Simulation summary

Crystal & Space group & System & measured & Theory & Remark & Formation energy [eV/atom] \\
\hline
Y$_2$PdPb & No. 11 & - & - & DFT (r2SCAN) & - & -0.84 \\
K$_3$Bi$_2$MnSe$_6$ & No. 12 & - & - & r²SCAN+rVV10 & - & -0.93 \\
TiCu$_6$Al$_5$ & No. 65 & - & - & SG4 & - & -0.20 \\
La$_2$MgSi$_2$ & No. 127 & - & - & DFT (r2SCAN) & - & -0.72 \\
Y3Rh5Ga2 & P4/mbm & - & - & DFT (r2SCAN) & - & -0.87 \\
RuNiCoGa & No. 216 & - & - & r²SCAN-L & - & -0.06 \\
CaRhIn2 & Cmcm & - & - & vdW-DF & doubtful: it includes the strain energy of another functional's geometry & -0.49 \\
BaGa$_2$Te$_2$Se$_2$ & No. 66 & - & - & r²SCAN+rVV10 & - & -1.08 \\
Mn$_3$TeO$_6$ & No. 148 & - & - & hybrid DFT (HSE06) & - & -1.66 \\
TiTaZn$_2$ & No. 123 & - & - & r²SCAN+rVV10 & - & -0.15 \\
LiMg$_4$Au$_3$Al$_4$O$_{12}$ & No. 12 & - & - & r²SCAN+rVV10 & - & -2.56 \\
Zn$_2$WO$_5$ & No. 19 & non-spin-polarized & - & DFT (r2SCAN) & - & -1.97 \\
SrCaLa$_2$S$_4$ & No. 10 & - & - & r²SCAN+rVV10 & - & -2.41 \\
BaAu$_3$Ni$_2$ & No. 191 & - & - & r²SCAN+rVV10 & - & -0.25 \\
CsPmO$_2$ & No. 194 & - & - & DFT (r2SCAN) & - & -2.81 \\
Pb4Se3S & Pm-3m & - & - & r²SCAN+rVV10 & - & -0.66 \\
Heusler Pd$_2$TiIn & - & - & - & DFT (LDA) & - & -0.62 \\
Pd4AgAuSn2 & P4/mmm & 1 + 1 superlattice & - & DFT (r2SCAN) & - & -0.37 \\
HfTa2N4 & Cmcm & - & - & DFT (r2SCAN) & - & -1.44 \\
langbeinite Tl$_2$Cd$_2$(SO$_4$)$_3$ & - & - & - & r²SCAN, corrected for spin-orbit coupling & - & -1.46 \\
BaZrO$_3$ & No. 148 & - & BaZrO3 (Pm-3m): formation enthalpy = -3.689 eV/atom (298 K, Barin's thermochemical tables) & DFT (LDA) & doubtful: it includes the strain energy of another functional's geometry & -3.52 \\
Ti$_2$Se$_3$ & No. 9 & - & - & DFT (r2SCAN) & - & -1.35 \\
YAg$_7$Zn$_5$ & No. 44 & - & - & DFT (r2SCAN) & - & -0.16 \\
RbSn$_2$(PO$_4$)$_3$ & No. 148 & - & - & DFT (r2SCAN) & - & -2.29 \\